Simulation summary

| compound | symmetry | case | functional | remark | result | experiment |
|---|---|---|---|---|---|---|
| trigonal Mg3Ni9C2P | P-3m1 | - | r2SCAN meta-GGA | - | ε2^inter(3 eV) 8.8; ε2^inter(5 eV) 5.7 | - |
| tetragonal MoMnIr2 | P4/mmm | - | r2SCAN meta-GGA | - | ⟨q_Bader⟩(Mo) 0.93 e; ⟨q_Bader⟩(Mn) 0.73 e; ⟨q_Bader⟩(Ir) -0.83 e | - |
| MgCd2Se2S | Cmc21 | Al on Mg's site, in the growth that favours it most | r²SCAN+rVV10 with HSE06 band edges | - | formation energy at the VBM for charge state +1 -1.92 eV; formation energy at the VBM for charge state 0 0.51 eV | - |
| ZnCdO2 | P4/mmm | - | HSE06 hybrid DFT | without LO-TO splitting | highest Γ-point phonon frequency 488 cm⁻¹ | - |
| ZnPt2In | Pmm2 | +1% biaxial strain in the (010) plane, other dimensions held | r2SCAN meta-GGA | - | mean distance to the closest neighbouring atom 2.744 Å; d_min(In–first shell) 2.782 Å; maximum first-shell bond length around indium 3.092 Å | - |
| orthorhombic RbKTe | Pnma | - | r²SCAN+rVV10 | - | mean Rb Bader volume 33.6 Å^3; mean K Bader volume 24.4 Å^3; mean Te Bader volume 68.3 Å^3 | - |
| Sc3WO7 | C2221 | (011) surface, ending in 0.5 O (out of 3 O) over 3 O and 2 O, from the bulk band edges | r²SCAN+U | - | surface EA 3.9 eV | - |
| aluminium nitride (AlN) | - | Li(Al)–Li(Al) complex | r2SCAN meta-GGA | Li_Al–Li_Al can rearrange into a lower defect | pair binding energy ((Li(Al)–Li(Al))^{-1} formed from Li(Al)^{-1} + Li(Al)^{0}, energy released on pairing) 0.30 eV; pair binding energy ((Li(Al)–Li(Al))^{-2} formed from Li(Al)^{-1} + Li(Al)^{-1}, energy released on pairing) -0.26 eV; pair binding energy ((Li(Al)–Li(Al))^{-3} formed from Li(Al)^{-2} + Li(Al)^{-1}, energy released on pairing) -0.62 eV | - |
| triclinic MgIn2VO6 | P1 | at 300 K | r²SCAN+U | - | wavenumber below which vibrational modes carry 50% of the heat current 59 cm⁻¹; wavenumber below which vibrational modes carry 90% of the heat current 116 cm⁻¹ | - |
| B1 baria | - | - | r²SCAN0 | - | ΔEf -2.8 eV/atom | formation enthalpy -553.5 kJ/mol (NaCl type, 298 K) |
| rhombohedral CdSc2SnO6 | R3 | -1% uniaxial strain along [0001] | r2SCAN meta-GGA | - | optical absorption threshold at 10 per micron 4.494 eV; reflectance R at λ = 589 nm 12.80 %; RI at 589 nm 2.115; imaginary part of the refractive index at 589 nm 0.000; RI at 193 nm 2.526; imaginary part of the refractive index at 193 nm 1.299 | - |
| monoclinic Ag2BiSbTe4 | P2/m | - | r²SCAN+rVV10 | - | modulus of rigidity (G) 20.9 GPa; Young's modulus E 55.8 GPa; ν 0.33; calculated density 7.71 g/cm³; bulk modulus (K) 55.8 GPa; universal elastic anisotropy (AU) 0.59 | - |
| monoclinic CoAsO4 | C2/m | - | r²SCAN+U+rVV10 | - | bulk modulus B0 89 GPa | - |
| marcasite-type iron diselenide | Pnnm | - | vdW-DF3-opt2 | - | bulk modulus B0 128 GPa | bulk modulus 114.1 GPa (marcasite-type orthorhombic, single crystal, 300 K, single-crystal X-ray microdiffraction in diamond anvil cell) |
| orthorhombic NaSrSb | Pnma | - | r²SCAN+rVV10 | - | mean atomic volume 32 Å^3/atom | - |
| tetragonal Tl3Pb4 | I4/mmm | - | r2SCAN meta-GGA | - | D(EF) with spin-orbit interaction 0.45 per eV per atom | - |